Crystal	Symmetry	Case	Theory	Result	experiment
barium lutetium oxide (Ba3Lu2O6)	R-3c	element: Lu	r2SCAN, harmonic	ratio of the lowest phonon gap's upper edge to its lower (1 if there is no gap) by r2SCAN 1.04; zero-point energy by r2SCAN 43.5 meV per atom; vibrational entropy at 298 K by r2SCAN 320 J/(mol K); mean frequency of Lu's vibrations by r2SCAN 139 cm⁻¹; mean force constant of Lu by r2SCAN 257 N/m; root-mean-square displacement of Lu along one axis at 0 K by r2SCAN 0.0301 Å	-
ZnBe5N4	P3m1	-	r2SCAN, harmonic	ratio of the lowest phonon gap's upper edge to its lower (1 if there is no gap) by r2SCAN 1; zero-point energy by r2SCAN 103.6 meV per atom; vibrational entropy at 298 K by r2SCAN 102 J/(mol K)	-
Cs2SrBr2Cl2	I4/mmm	-	r2SCAN+rVV10, harmonic	ratio of the lowest phonon gap's upper edge to its lower (1 if there is no gap) by r2SCAN 1.36; zero-point energy by r2SCAN 16.1 meV per atom; vibrational entropy at 298 K by r2SCAN 376.6 J/(mol K)	-
MgBe2N2	P-3m1	-	r2SCAN, harmonic	ratio of the lowest phonon gap's upper edge to its lower (1 if there is no gap) by r2SCAN 1; zero-point energy by r2SCAN 104.6 meV per atom; vibrational entropy at 298 K by r2SCAN 42.5 J/(mol K)	-
lead chloride (PbCl2)	Fm-3m	-	r2SCAN, harmonic	ratio of the lowest phonon gap's upper edge to its lower (1 if there is no gap) by r2SCAN 1; zero-point energy by r2SCAN 19.5 meV per atom; vibrational entropy at 298 K by r2SCAN 139.8 J/(mol K)	PbCl2 (Pnma): standard entropy 136 J/(mol K) (298.15 K, evaluated compilation)
RbBaBi intermetallic	Pnma	element: Ba	r2SCAN, harmonic	ratio of the lowest phonon gap's upper edge to its lower (1 if there is no gap) by r2SCAN 1; zero-point energy by r2SCAN 11.6 meV per atom; vibrational entropy at 298 K by r2SCAN 171.9 J/(mol K); mean frequency of Ba's vibrations by r2SCAN 75 cm⁻¹; mean force constant of Ba by r2SCAN 51 N/m; root-mean-square displacement of Ba along one axis at 0 K by r2SCAN 0.0457 Å	-
Rb4(N3)3I	Im-3	-	r2SCAN+rVV10, harmonic	ratio of the lowest phonon gap's upper edge to its lower (1 if there is no gap) by r2SCAN 1.11; zero-point energy by r2SCAN 77.9 meV per atom; vibrational entropy at 298 K by r2SCAN 456 J/(mol K)	-
lanthanum actinium oxide (LaAcO3)	P3m1	-	r2SCAN, harmonic	ratio of the lowest phonon gap's upper edge to its lower (1 if there is no gap) by r2SCAN 1; zero-point energy by r2SCAN 44.9 meV per atom; vibrational entropy at 298 K by r2SCAN 139.5 J/(mol K)	-
bismuth hafnium tantalum sulfide (BiHfTaS6)	R3	-	r2SCAN+rVV10, harmonic	ratio of the lowest phonon gap's upper edge to its lower (1 if there is no gap) by r2SCAN 1.21; zero-point energy by r2SCAN 36.6 meV per atom; vibrational entropy at 298 K by r2SCAN 295.2 J/(mol K); harmonic heat capacity at 298 K by r2SCAN 205.2 J/(mol K)	-
strontium calcium oxide (Sr3CaO4)	Pm-3m	-	r2SCAN+rVV10, harmonic	ratio of the lowest phonon gap's upper edge to its lower (1 if there is no gap) by r2SCAN 1; zero-point energy by r2SCAN 43.8 meV per atom; vibrational entropy at 298 K by r2SCAN 209.6 J/(mol K)	-
barium strontium tin silicide (Ba3SrSn3Si)	Amm2	-	r2SCAN, harmonic	ratio of the lowest phonon gap's upper edge to its lower (1 if there is no gap) by r2SCAN 1.05; zero-point energy by r2SCAN 18.5 meV per atom; vibrational entropy at 298 K by r2SCAN 368.8 J/(mol K)	-
Cs2SrH2F2	I4/mmm	-	r2SCAN+rVV10, harmonic	ratio of the lowest phonon gap's upper edge to its lower (1 if there is no gap) by r2SCAN 1.64; zero-point energy by r2SCAN 48.3 meV per atom; vibrational entropy at 298 K by r2SCAN 242.2 J/(mol K)	-
ZrCl4	C2/m	-	r2SCAN+D4, harmonic	ratio of the lowest phonon gap's upper edge to its lower (1 if there is no gap) by r2SCAN 1.14; zero-point energy by r2SCAN 34.5 meV per atom; vibrational entropy at 298 K by r2SCAN 166.5 J/(mol K)	ZrCl4 (P2/c): standard entropy 44.5 cal/(mol K) (298 K)
francium cesium telluride (Fr2CsTe2)	R-3m	-	r2SCAN+rVV10, harmonic	ratio of the lowest phonon gap's upper edge to its lower (1 if there is no gap) by r2SCAN 1.81; zero-point energy by r2SCAN 10.0 meV per atom; vibrational entropy at 298 K by r2SCAN 311.0 J/(mol K)	-
IO2	P2_1/c	-	r2SCAN+rVV10, harmonic	ratio of the lowest phonon gap's upper edge to its lower (1 if there is no gap) by r2SCAN 1.07; zero-point energy by r2SCAN 59.3 meV per atom; vibrational entropy at 298 K by r2SCAN 2.93 k_B per atom	-
lithium boride (LiB)	P6_3/mmc	-	r2SCAN, harmonic	ratio of the lowest phonon gap's upper edge to its lower (1 if there is no gap) by r2SCAN 1; zero-point energy by r2SCAN 85.5 meV per atom; vibrational entropy at 298 K by r2SCAN 29.0 J/(mol K)	-
cesium rubidium neptunium oxide (Cs2RbNpO5)	P4/mmm	-	r2SCAN, harmonic	ratio of the lowest phonon gap's upper edge to its lower (1 if there is no gap) by r2SCAN 1.04; zero-point energy by r2SCAN 41.9 meV per atom; vibrational entropy at 298 K by r2SCAN 308.7 J/(mol K); harmonic heat capacity at 298 K by r2SCAN 195.3 J/(mol K)	-
YNiSi2	Cmcm	-	r2SCAN, harmonic	ratio of the lowest phonon gap's upper edge to its lower (1 if there is no gap) by r2SCAN 1.1; zero-point energy by r2SCAN 44.1 meV per atom; vibrational entropy at 298 K by r2SCAN 102.0 J/(mol K)	-
potassium phosphide (KP8)	P1	-	r2SCAN+rVV10, harmonic	ratio of the lowest phonon gap's upper edge to its lower (1 if there is no gap) by r2SCAN 1.29; zero-point energy by r2SCAN 49.0 meV per atom; vibrational entropy at 298 K by r2SCAN 249.3 J/(mol K)	-
KMgBi intermetallic	P4/nmm	element: K	r2SCAN, harmonic	ratio of the lowest phonon gap's upper edge to its lower (1 if there is no gap) by r2SCAN 1.31; zero-point energy by r2SCAN 22.6 meV per atom; vibrational entropy at 298 K by r2SCAN 127.5 J/(mol K); harmonic heat capacity at 298 K by r2SCAN 72.3 J/(mol K); mean frequency of K's vibrations by r2SCAN 99 cm⁻¹; root-mean-square displacement of K along one axis at 298 K by r2SCAN 0.157 Å	-
BaIn2Al2 intermetallic	I4/mmm	-	r2SCAN, harmonic	ratio of the lowest phonon gap's upper edge to its lower (1 if there is no gap) by r2SCAN 1.66; zero-point energy by r2SCAN 26.5 meV per atom; vibrational entropy at 298 K by r2SCAN 194.5 J/(mol K)	-
(HF)4(ClF)	Cm	-	r2SCAN+D4, harmonic	ratio of the lowest phonon gap's upper edge to its lower (1 if there is no gap) by r2SCAN 1.52; zero-point energy by r2SCAN 140.8 meV per atom; vibrational entropy at 298 K by r2SCAN 242 J/(mol K)	-
LiBaBi intermetallic	P6_3/mmc	-	r2SCAN, harmonic	ratio of the lowest phonon gap's upper edge to its lower (1 if there is no gap) by r2SCAN 1.84; zero-point energy by r2SCAN 25.5 meV per atom; vibrational entropy at 298 K by r2SCAN 129.6 J/(mol K)	-
potassium cobalt hydride (K2CoH5)	P4/mmm	-	r2SCAN, harmonic	ratio of the lowest phonon gap's upper edge to its lower (1 if there is no gap) by r2SCAN 1.98; zero-point energy by r2SCAN 132.3 meV per atom; vibrational entropy at 298 K by r2SCAN 125.6 J/(mol K)	-